First-principles data

CaFe3O4 (P42/mmc) by PBE -> mean atomic volume 11 A^3/atom
Ru₂CuAl (Fm-3m) by PET-MAD-S 1.6 (machine-learned potential) -> elastic stiffness coefficient c44 142.4 GPa, Poisson's ratio (Voigt–Reuss–Hill average) 0.323, longitudinal wave velocity of the polycrystalline aggregate 5.857 km/s, polycrystalline transverse sound velocity 2.994 km/s, Debye characteristic temperature from elastic data 424.8 K
K2PdSe2 (Immm) by HSE06 -> theoretical smallest direct band-gap energy E_g,dir 2.35 eV
Ca2ZnP2 (I4/mmm) by r²SCAN -> electron effective mass m* 0.75 mₑ
ZrWGe₂ (P-6m2) by PBEsol -> minimum optical phonon frequency ω_min at the Γ point (imaginary modes negative) 132.4 cm^-1
Li3CuBr3Cl (P3m1) by HSE06 -> theoretical band gap 3.4 eV
CsBiGe₂O₆ (Pm) by r²SCAN -> D_calc 5.49 g/cm³, E_hull (compound itself excluded from the hull) 107 meV/atom, cohesive energy (E_coh) 4.43 eV per atom
Heusler LuCu2In (Fm-3m) by PBEsol -> mean atomic volume 17 A^3/atom; vs lab value: volume = 17.24 Å³/atom (diffraction)
LaTiO₂N (Ima2), no spin by PBE -> theoretical smallest direct band-gap energy E_g,dir 1.33 eV
CuS (P6₃mc) by r²SCAN (remark: doubtful: it includes the strain energy of another functional's geometry) -> ΔE relative to P63/mmc 32.52 meV/atom
BiGaS₃, two-dimensional crystal by RPBE -> EA 4.5 eV
NaTlO₂ (R-3m), at 3 GPa by PBEsol -> mean atomic volume 13 A^3/atom
NaScS₂ (R-3m) by PBE -> D_calc 2.69 g/cm³, E_hull (compound itself excluded from the hull) -145 meV/atom, cohesive energy (E_coh) 4.59 eV per atom
Ra₃BaCo₄O₁₂ (Imm2) by r²SCAN+U -> D_calc 7.46 g/cm³, E_hull (compound itself excluded from the hull) 2 meV/atom
InAl2NAs2 (I-4m2), +1% biaxial strain in the (001) plane by PBEsol (remark: without LO-TO splitting) -> highest-frequency Γ mode without LO–TO splitting 423 cm^-1
L10 CoPt by PBEsol -> mean atomic volume 13 A^3/atom; vs lab value: volume = 13.34 Å³/atom (diffraction)